Simulation summary

Compound & Space group & Method & Remark & Result & experiment \\
\hline
tetragonal AgIn2PSe2 & I-4m2 & r²SCAN+rVV10 & - & energy above hull 16 meV/atom; cohesive energy 3.34 eV/atom; density 5.42 g/cm³ & - \\
monoclinic C10H8B2N4F4 & C2/m & r²SCAN+rVV10 & - & mean electron effective mass 1.10 m_e & - \\
Pnma SrHfO3(010) on Fm-3m SrS(100) & - & r²SCAN+rVV10 with HSE06 band edges & - & valence offset (film less substrate) -1.92 eV; conduction offset (film less substrate) 0.409 eV & - \\
tetragonal CdP2 & I4122 & r²SCAN & - & refractive indices for light polarised (across c) 3.039; refractive indices for light polarised (along c) 3.358 & CdP2 (P43212): refractive index 3.422 (single crystal, at 632.8 nm, in the basal plane, 293 K), refractive index 3.281 (single crystal, at 632.8 nm, along c, 293 K) \\
TaRhGe & Pnma & r²SCAN with spin–orbit coupling & The undoped crystal's own electrons and holes change the coefficient by 10 μV/K or more up to 10²¹ per cm³ at 300 K, up to 10²¹ at 600 K and up to 10²¹ at 900 K, and the second set's often at heavier doping and lower temperature too. Those values hang on the overlap, and on giving electrons and holes the same relaxation time. HSE06 gives these bands no gap & undoped conductivity over relaxation time (a, 300 K) 39 ×10¹⁸ per Ω m s; undoped conductivity over relaxation time (a, 600 K) 42 ×10¹⁸ per Ω m s; undoped conductivity over relaxation time (a, 900 K) 44 ×10¹⁸ per Ω m s; undoped conductivity over relaxation time (b, 300 K) 50 ×10¹⁸ per Ω m s; undoped conductivity over relaxation time (b, 600 K) 59 ×10¹⁸ per Ω m s; undoped conductivity over relaxation time (b, 900 K) 67 ×10¹⁸ per Ω m s & - \\
trigonal Ca2Cu2Te3 & P-3m1 & r²SCAN & - & volume 26.7 Å³/atom & - \\
hexagonal SrMgAl4 & P6/mmm & r²SCAN & - & elastic Debye temperature 374.6 K & - \\
molybdenum disilicide/silicon(001) stack, with Au segregated at the interface & - & r²SCAN with HSE06 band edges & this method failed its lab check & electron barrier 0.85 eV; hole barrier 0.27 eV & - \\